HSE12 gives the Sr-Pd-Pb compound SrPdPb₃ in #107 an average volume per atom of 29.0 Å3/atom. DFT (r2SCAN) gives hafnium palladium germanide (HfPdGe) in #11 an average volume per atom of 16.8 Å3/atom. r²SCAN+rVV10 gives yttrium scandium bismuth antimonide (Y₂Sc₂BiSb) in #107 an average volume per atom of 26.2 Å3/atom. DFT (r2SCAN) gives CuAu4Zn2Ge in R-3m an average volume per atom of 16.0 Å3/atom. DFT (r2SCAN) gives NbPd2Zn3 in P4/mmm an average volume per atom of 14.6 Å3/atom. DFT-PBEsol predicts that SrPtCuZn in R3m has an average volume per atom of 20.9 Å3/atom. DFT (r2SCAN) gives Pd₃NiTiZr₂As₄ in #6 an average volume per atom of 17.3 Å3/atom. PET-OMat-S (machine-learned potential) gives SiC in Imm2 an average volume per atom of 11.0 Å3/atom. In the lab, SiC (R3m) shows a volume of 10.33 Å³/atom (diffraction).